Task: estimate the r2SCAN+SOC result for tetragonal CuRh2Pt [No. 119].
Answer: atomic volume 13.6 Å3/atom

Task: estimate the r2SCAN meta-GGA result for Ba3Pt2Ag3 [Cmcm].
Answer: atomic volume 29.5 Å3/atom

Q: What does DFT (PBEsol) give for tetragonal ZrAuGa2 [No. 123]?
A: The atomic volume is 17.1 Å3/atom.

Q: What does DFT (PBEsol) give for monoclinic MgW2O6 [No. 14]?
A: The atomic volume is 11.0 Å3/atom.

Q: What does HSE06 hybrid DFT give for TiMo2GaC2 [P63/mmc]?
A: The atomic volume is 11.8 Å3/atom.

Q: What does HSE06 hybrid DFT give for benitoite-type BaSi4O9?
A: The atomic volume is 12.3 Å3/atom.

Q: What does BEEF-vdW give for cubic SrMg4Sc [No. 216]?
A: The atomic volume is 27.1 Å3/atom.

Task: estimate the r2SCAN meta-GGA result for tetragonal Ba3Tm2O5F2 [No. 139].
Answer: atomic volume 17.5 Å3/atom

Task: estimate the r2SCAN meta-GGA result for MgPt3In5 [C2/c].
Answer: atomic volume 21.6 Å3/atom

Task: estimate the DFT (PBEsol) result for orthorhombic TiTaCo2Si2 [No. 38] ((010) in-plane biaxial strain of -3.6%).
Answer: atomic volume 12.7 Å3/atom

Task: estimate the r2SCAN+rVV10 result for orthorhombic Ce2USe5 [No. 62].
Answer: atomic volume 25.9 Å3/atom

Q: What does r2SCAN meta-GGA give for monoclinic ordered RaBa1.5Sr0.5Se3 [No. 8]?
A: The atomic volume is 36.8 Å3/atom.

In experiments on CuInSe2 (I-42d), the volume is 24.26 Å³/atom (diffraction).
Task: estimate the PET-MAD-S 1.6 (machine-learned potential) result for tetragonal CuInSe2 [No. 121].
Answer: atomic volume 26.4 Å3/atom

Task: estimate the r2SCAN meta-GGA result for tetragonal Cs2BaNpF8 [No. 119].
Answer: atomic volume 20.3 Å3/atom

Q: What does r2SCAN meta-GGA give for Mn4CoAl5 [P4/mmm]?
A: The atomic volume is 13.3 Å3/atom.

Q: What does optPBE-vdW give for monoclinic ordered Hg0.5Zn0.5Te0.25S0.75 [No. 8]?
A: The atomic volume is 25.9 Å3/atom.